Computed values

Crystal	Space group	Case	Functional	Remark	Result	expt.
Nb₆IrPd	I4/mmm	-	DFT-r2SCAN	-	calculated band gap Eg 0.00 eV	-
Rb₂GeCl₄F₂	C2/m	-	r²SCAN+rVV10	-	hole effective mass along b 0.93 mₑ; hole effective mass along [001] 1.4 mₑ; effective hole mass mh along the reciprocal axis a* 42 mₑ	-
LaCuMgSe₃	P2₁/m	-	DFT-r2SCAN	-	frequency of the most intense IR-active phonon 180 cm^-1; integrated intensity of the strongest infrared absorption band 471 km/mol; sum of infrared (IR) band intensities 1907 km/mol; frequency of the highest polar LO mode 271 cm^-1	-
Y₃ZrP₄	R3̄m	-	DFT-r2SCAN	-	mass density 4.63 g/cm3; energy above the lowest-energy combination of other phases 9 meV/atom; crystal binding energy relative to isolated atoms 5.73 eV per atom; total DOS at the Fermi energy 0.20 per eV per atom	-
Ca₂CuAg	P4/mmm	-	DFT-r2SCAN	-	width of the energy range where the principal components of Re ε differ in sign 0.00 eV; mean imaginary part of the interband dielectric function from 800 to 2500 nm 4.8	-
B₂NP	P4̄m2	-	vdW-DF3-opt2	-	K0 230 GPa	-
Ti2Pt	I4/mmm	-	PET-OMat-S (machine-learned potential)	-	volume 16.0 Å^3/atom	-
NbC₂	P6/mmm	-	MS2	-	volume 9.0 Å^3/atom	-
NaMnPaS₄	Imma	-	DFT-r2SCAN	-	electron DOS effective mass 12 mₑ; effective density of states at the conduction band edge at room temperature 1.1e+21 cm⁻³; energy difference from the first conduction band to the next with the same spin 0.00 eV; hole effective mass 2.1 mₑ; effective hole mass for density of states calculations 4.1 mₑ; Nv at room temperature 2.1e+20 cm⁻³	-
orthorhombic antiperovskite Ca₃SiO	Pnma	-	PET-MAD-S 1.6 (machine-learned potential)	-	volume 20.7 Å^3/atom	volume 20.98 Å³/atom (diffraction)
YGe (103)	I4₁/amd	Y termination above Y and 2 Ge	DFT-r2SCAN	-	surface energy 1.31 J m-2	-
Fe(SeO₄)F	P1̄	at 600 kelvin	r²SCAN+U	-	wavenumber below which vibrational modes carry 50% of the heat current 59 cm^-1; wavenumber below which vibrational modes carry 90% of the heat current 278 cm^-1	-
orthorhombic perovskite NdScO₃	-	-	DFT-r2SCAN	-	static dielectric constant ε0 23.9	static permittivity 27 (polycrystal, 298 K)
MnCo2Al	Fm-3m	-	WC	-	ΔEf -0.35 eV per atom	MnCo2Al (alloy, Pm-3m): formation enthalpy -110.4 kJ/mol (298 K, high-temperature direct synthesis calorimetry)
La₃Cu₂Ga₉	Immm	-	DFT-r2SCAN	-	CIELAB lightness L* 82; a* coordinate in CIELAB color space 1; CIELAB b* 1; chroma C* 1	-
PbInTiBr6	P1	-	r²SCAN+U+rVV10	-	in-plane me* 6.2 mₑ; electron DOS effective mass 6.3 mₑ; effective density of states at the conduction band edge at room temperature 4e+20 cm⁻³; energy difference from the first conduction band to the next with the same spin 0.01 eV; exchange splitting between the conduction band minima of the two spin channels 0.60 eV; hole effective mass 2.3 mₑ	-
Zr₂Ni₆Zn	C2/m	-	DFT-r2SCAN	-	ρλ product along the least favorable axis 22.5 ×10⁻¹⁶ Ω m²	-
L12 YPd₃	-	-	PBE0	-	ΔEf -1.05 eV per atom	formation enthalpy -316 kJ/mol (direct synthesis calorimetry)
K₄PbF₆	R3̄c	-	DFT-r2SCAN	-	E_above_hull 57 meV/atom; crystal binding energy relative to isolated atoms 3.82 eV per atom; mass density 3.74 g/cm3; heat of formation with spin-orbit effects included -2.743 eV per atom	-
amorphous Zr90La10 oxide	-	-	r²SCAN+rVV10	a learned potential made the glass; this method failed its lab check; its conductivities tend to be low	Allen-Feldman thermal conductivity at room temperature 1.02 W/mK; 300 K thermal diffusivity 0.404 mm²/s	-
monoclinic ZrO₂	P2₁/c	chlorine-aluminum pair (Cl_{O}–Al_{Zr})	PBE0	the host may rearrange around Al_Zr–Cl_O(+4)	charge-state transition level (4+/0) referenced to the VBM 1.09 eV	-
K2SrCu(NO2)6	Fmmm	-	r²SCAN+U	-	E_above_hull 139 meV/atom; mass density 2.84 g/cm3	-
In₂Ga₂STe₅	Cm	-	DFT-HSE06	-	shortest S–neighbor distance in the first coordination shell 2.516 Å; maximum distance from S to its first-shell neighbors 2.572 Å	-
KTlMoCl6	P-31c	-	r²SCAN+U+rVV10 shifted to the HSE06 gap	-	calculated optical absorption onset relative to Eg 0.76 eV; direct optical absorption onset E_onset at 10 μm⁻¹ 2.93 eV; direct optical absorption coefficient α at λ = 589 nm 0.16 per μm; η_max of an ideal 0.5 μm thick solar cell (direct transitions only) 14.9 %	-